Calculated properties

At the r2SCAN+U level, MnSO4 in Pmn21, #31 shows a mean combined spin moment of each Mn atom and the polarization it induces of 5 μB.
At the r2SCAN+rVV10 level, the point defect Ga_As (6-fold site) in alpha-As2Te3 (on 1 of 12 sublattice sites) (remark: doubtful: two programs disagree under rev-vdW-DF2) shows a lattice constant a of 14.64 angstrom.
According to r2SCAN + spin-orbit coupling, holes in monoclinic SiP2O7 in P21/c (remark: The holes are so heavy that they may hop rather than move in bands, which the calculation assumes) has a S (600 K, doping 1e+18 cm⁻³) of 769 μV/K, a S (600 K, doping 1e+19 cm⁻³) of 571 μV/K, a S (600 K, doping 1e+20 cm⁻³) of 372 μV/K and a S (600 K, doping 1e+21 cm⁻³) of 166 μV/K.
At the r2SCAN meta-GGA level, ZnSnS2 in Pmmm, #47 shows an electronic density of states near the Fermi level (within about 0.4 eV) of 0.103 states/eV per atom.
According to r2SCAN+rVV10 with HSE06 band edges, trigonal AgScSe2(10-14) on a tetragonal BiOF(001) substrate has a valence band discontinuity ΔEv (positive if higher in AgScSe2) of 3.23 eV.
At the DFT (PBEsol) level, Zn4Hg3Se3Te4 in R3m, #160 ((0001) biaxial strain, ε = -1%) shows a volume of 28 Å³ per atom.
At the r2SCAN+rVV10 level, Mg5Zn2Se7(10-12) in P3m1, #156 (remark: may be polar) shows a surface energy of 0.7 J/m^2.
According to r2SCAN meta-GGA, Zr4Rh2N in Fd-3m, #227 has a plasma frequency ωp of 1.95 eV, an rms Fermi velocity ⟨v_F²⟩^(1/2) of 1.55 ×10⁵ m/s and a product of electrical resistivity ρ and carrier mean free path λ of 22.4 ×10⁻¹⁶ Ω m².
According to r2SCAN+rVV10, C6H4CdNO5P in P21/c, #14 has a hole effective mass along the c axis of 2.3 mₑ, a hole effective mass along b of 2.4 mₑ and a hole effective mass along a* of 26 mₑ.
According to r2SCAN meta-GGA, La3NpO4Cl4 in P4mm, #99 has a magnetic moment per atom of 0.3 Bohr magnetons per atom.
According to r2SCAN meta-GGA, CaCu2Si in P63/mmc has a copper 3d occupation number per atom of 9.8, an occupied Cu 3d band centre relative to EF of -3.69 eV, a silicon 3p occupation number per atom of 3.9 and an occupied Si 3p band centre relative to EF of -3.32 eV.
At the r2SCAN+rVV10 level, Cs2HgTaBr6 in Pmmn, #59 shows an average Bader volume of Cs of 39.0 Å^3, an average Bader volume of Hg of 43.0 Å^3, an average Bader volume of Ta of 13.5 Å^3 and an average Bader volume of Br of 37.4 Å^3.
At the r2SCAN meta-GGA level, Ba3SrRu2O9 in P-3m1, #164 (for T = 300 K) shows a lattice thermal conductivity along the a axis of 2.3 W m⁻¹ K⁻¹, a lattice thermal conductivity along [010] of 2.3 W m⁻¹ K⁻¹ and a LTC along the c-axis of 1.7 W m⁻¹ K⁻¹.
At the r2SCAN+rVV10 level, LiNO2·H2O in P21/c, #14 shows a distance to the convex hull of 78 meV atom⁻¹, an energy of cohesion of 3.85 eV/atom and a theoretical density of 1.72 g/cc. Experimentally, LiNO2(H2O) (phase not stated) has a density of 1.615 g/cm³ (273 K).
According to r2SCAN meta-GGA, zircon ThGeO4 has an incompressibility of 169 GPa. Measurements on it find a bulk modulus of 184 GPa (zircon, 300 K, high-pressure powder x-ray diffraction).
According to r2SCAN+rVV10, PrNpO2I2 in P4mm, #99 has a praseodymium 5d occupation number per atom of 1.3, an occupied Pr 5d band centre relative to the VBM of -5.01 eV, a neptunium 6d occupation number per atom of 1.4, an occupied Np 6d band centre relative to the VBM of -4.84 eV, a neptunium 5f occupation number per atom of 4.2 and an occupied Np 5f band centre relative to the VBM of -0.38 eV.